{"formula": "BiGa2AlSe6 (bismuth gallium aluminum selenide)", "sg": "C2/c", "xc": "r²SCAN+rVV10", "elastic constant (C11) [GPa]": 22.5, "elastic constant (C12) [GPa]": 9.1, "elastic constant (C13) [GPa]": 14.6, "elastic constant (C22) [GPa]": 37.4, "elastic constant (C23) [GPa]": 18.3, "elastic constant (C33) [GPa]": 44.3}
{"formula": "BaSr14Ca", "sg": "P4/mmm", "xc": "r2SCAN meta-GGA", "elastic constant (C11) [GPa]": 12.6, "elastic constant (C12) [GPa]": 10.2, "elastic constant (C13) [GPa]": 9.7, "elastic constant (C33) [GPa]": 11.2, "elastic constant (C44) [GPa]": 10.8, "elastic constant (C66) [GPa]": 11.8}
{"formula": "ordered Nd2Zr1.5Ti0.5O7", "sg": "R-3m", "xc": "r2SCAN meta-GGA", "nearest neighbours (Ti–O) [Å]": 1.99, "nearest neighbours (Zr–O) [Å]": 2.09, "nearest neighbours (Nd–O) [Å]": 2.29}
{"formula": "stannite Cu2HgSiTe4", "sg": "I-42m", "case": "Ta substituting for Hg, 1 in 5", "xc": "PBEsol+SOC", "remark": "doubtful", "largest orbital moment on one atom, in size [μB]": 0.163}
{"formula": "HfO2 (hafnium oxide)", "sg": "Pca2_1", "case": "complex formed by a native O interstitial and Si incorporated on the Hf sublattice", "xc": "HSE06 hybrid DFT", "transition level above valence band (+2/+1) [eV]": 1.09, "transition level below conduction band (+2/+1) [eV]": 5.00, "transition level above valence band (+1/0) [eV]": 1.20, "transition level below conduction band (+1/0) [eV]": 4.88, "transition level above valence band (0/-2) [eV]": 2.33, "transition level below conduction band (0/-2) [eV]": 3.76}
{"formula": "C15H21NO3", "sg": "P2_1", "xc": "r²SCAN+rVV10 shifted to the HSE06 gap", "refractive index at 589 nm (along b)": 1.69, "refractive index at 589 nm (perpendicular to the ab plane)": 1.69, "refractive index at 589 nm (along a)": 1.79}
{"formula": "Na2Ge2O5", "sg": "Pbca", "case": "(010) surface", "xc": "r2SCAN meta-GGA", "surface ionization energy [eV]": 4.7}
{"formula": "intermetallic Sc2Ni2Cu", "sg": "C2/c", "xc": "r2SCAN meta-GGA", "width of hyperbolic range [eV]": 0.00, "mean interband ε2 from 800 to 2500 nm": 41}
{"formula": "intermetallic BaMg2Sn2", "sg": "I4/mmm", "xc": "r2SCAN meta-GGA", "nearest neighbours (Mg–Sn) [Å]": 2.93, "nearest neighbours (Sn–Sn) [Å]": 2.93, "nearest neighbours (Ba–Sn) [Å]": 3.76}
{"formula": "Mg7Si2Bi2", "sg": "R-3m", "case": "temperature: 900, bands: hse06, carriers: holes, doping: 19", "xc": "phonons at Γ and the response to a field (r²SCAN)", "static permittivity, as AMSET was given it": 23.9, "polar phonon's effective energy [meV]": 31}
{"formula": "tetragonal TiCaO3 perovskite", "case": "-0.75% strain applied along the [110] axis", "xc": "GGA-PBEsol", "volume [Å³ per atom]": 11, "expt.": "unstrained TiCaO3 (I4/mcm): volume = 11.76 Å³/atom (298 K, diffraction)"}
{"formula": "Bi3AlS6 (bismuth aluminum sulfide)", "sg": "Cmc2_1", "xc": "r²SCAN+rVV10", "elastic constant (C11) [GPa]": 96.9, "elastic constant (C12) [GPa]": 30.5, "elastic constant (C13) [GPa]": 57.0, "elastic constant (C22) [GPa]": 87.2, "elastic constant (C23) [GPa]": 45.2, "elastic constant (C33) [GPa]": 106}
{"formula": "Sn3SiC", "sg": "Ima2", "case": "at p = 4 GPa", "xc": "GGA-PBEsol", "volume [Å³ per atom]": 19}
{"formula": "Ba4ZrO6 (barium zirconium oxide)", "sg": "R-3c", "case": "(11-20) surface, terminated by 2 Ba, with 2 O beneath, from the bulk band edges", "xc": "HSE06 hybrid DFT", "surface electron affinity [eV]": -0.3}
{"formula": "SiPN3", "sg": "P21", "case": "electrons", "xc": "r²SCAN with spin–orbit coupling", "Seebeck coefficient at 600 K (doping 1e+18 per cm³) [μV/K]": -682, "Seebeck coefficient at 600 K (doping 1e+19 per cm³) [μV/K]": -484, "Seebeck coefficient at 600 K (doping 1e+20 per cm³) [μV/K]": -289, "Seebeck coefficient at 600 K (doping 1e+21 per cm³) [μV/K]": -128}
{"formula": "In2Ca3Si3O12", "sg": "Ia-3d", "case": "La incorporated on the Ca sublattice, at the chemical potential limit most favorable to the defect", "xc": "r²SCAN with HSE06 band edges", "remark": "further charges may be stable", "formation energy with Fermi level at valence band top (charge +1) [eV]": -3.08, "formation energy with Fermi level at valence band top (charge -1) [eV]": 7.86}
{"formula": "Ti5Al2C3 (0001)/MgSiN2 (010) interface", "xc": "r²SCAN+rVV10", "remark": "this method failed a lab check: work of separation", "work of separation [J/m²]": 3.16}
{"formula": "Ba2CdRuO6 (barium cadmium ruthenium oxide)", "sg": "C2/m", "xc": "PBEsol+DMFT at 600 K, paramagnetic", "mass enhancement by DMFT": 2.13, "electronic heat capacity coefficient γ by DMFT, per formula unit [mJ/(mol K²)]": 63.0, "instantaneous local moment by DMFT [μB]": 2.091, "lasting local moment by DMFT [μB]": 1.42, "paramagnet's gap by DMFT [eV]": 0.0}
{"formula": "CuHfVO5 (copper hafnium vanadium oxide)", "sg": "Cmc2_1", "xc": "r2SCAN meta-GGA", "density [g/cm³]": 6.42, "energy above competing phases [meV/atom]": 126, "cohesive energy [eV/atom]": 6.15}
{"formula": "intermetallic Y2Au2In", "sg": "P4/mbm", "xc": "r2SCAN meta-GGA", "wavelength (dip in reflectance) [nm]": 540, "reflectance (dip in reflectance) [%]": 45}
{"formula": "ZrBa6Se5S3", "sg": "Fmm2", "xc": "SG4", "calculated band gap [eV]": 1.9}
{"formula": "CaBiO2(NO3)", "sg": "Imm2", "xc": "r²SCAN+rVV10", "energy above hull [meV/atom]": 119, "cohesive energy [eV/atom]": 4.36, "density [g/cm³]": 4.91, "formation energy with spin-orbit coupling [eV/atom]": -1.334}
{"formula": "SrBiO5N", "sg": "Cm", "case": "electron transport", "xc": "HSE06 with spin–orbit coupling", "Seebeck coefficient at 600 K (doping 1e+18 per cm³) [μV/K]": -688, "Seebeck coefficient at 600 K (doping 1e+19 per cm³) [μV/K]": -489, "Seebeck coefficient at 600 K (doping 1e+20 per cm³) [μV/K]": -294, "Seebeck coefficient at 600 K (doping 1e+21 per cm³) [μV/K]": -120}
{"formula": "Bi2(CO3)3", "sg": "I213", "xc": "r2SCAN meta-GGA", "calculated least direct gap [eV]": 4.40, "calculated band gap with spin-orbit coupling [eV]": 3.50}
{"formula": "CsTlNpBr6 (cesium thallium neptunium bromide)", "sg": "P-31c", "xc": "r²SCAN+U", "sizes of spin moments (with spin-orbit coupling, Np) [μB]": 2.84, "net spin moment (with spin-orbit coupling) [μB per formula unit]": 2.88}
{"formula": "ordered Sc0.4Ga0.6N", "sg": "Imm2", "xc": "GGA-PBEsol", "lowest optical phonon at the zone centre (negative if imaginary) [cm⁻¹]": 113.9, "mean electronic relative permittivity": 6.475, "long-wavelength refractive index (mean over directions)": 2.545}
{"formula": "V3CrC (vanadium chromium carbide)", "sg": "C2/m", "xc": "r2SCAN meta-GGA", "plasma frequency [eV]": 1.98, "rms Fermi velocity [×10⁵ m/s]": 2.27, "resistivity times mean free path [×10⁻¹⁶ Ω m²]": 30.9, "lowest plasma frequency [eV]": 1.74, "highest plasma frequency [eV]": 2.27, "resistivity times mean free path along best axis [×10⁻¹⁶ Ω m²]": 25.3}
{"formula": "intermetallic In24Sn5", "sg": "I-43m", "xc": "r2SCAN meta-GGA", "magnetic moment [μB per atom]": 0.0}
{"formula": "ZrGaCd2", "sg": "I4/mmm", "xc": "r2SCAN meta-GGA", "density [g/cm³]": 7.888, "mean distance to the nearest neighbour [Å]": 2.877, "lattice constant a [Å]": 4.069, "lattice constant c [Å]": 9.812, "mean distance from the Cd site to its 12 nearest neighbours [Å]": 3.083}
{"formula": "ThRh2Ge2 (thorium rhodium germanide)", "sg": "I4/mmm", "xc": "r2SCAN meta-GGA", "permittivity at 633 nm (ε1)": 1.8, "permittivity at 633 nm (ε2)": 19}
{"formula": "YFeCoSi2 (yttrium iron cobalt silicide)", "sg": "I-4m2", "xc": "r2SCAN meta-GGA", "log moment slope with log volume": 17.4, "hydrostatic bulk modulus [GPa]": 118}
{"formula": "YIrPtGe2 (yttrium iridium platinum germanide)", "sg": "P4/nmm", "xc": "r2SCAN meta-GGA", "reflectance (450 nm) [%]": 45, "reflectance (550 nm) [%]": 45, "reflectance (633 nm) [%]": 54, "reflectance (650 nm) [%]": 55}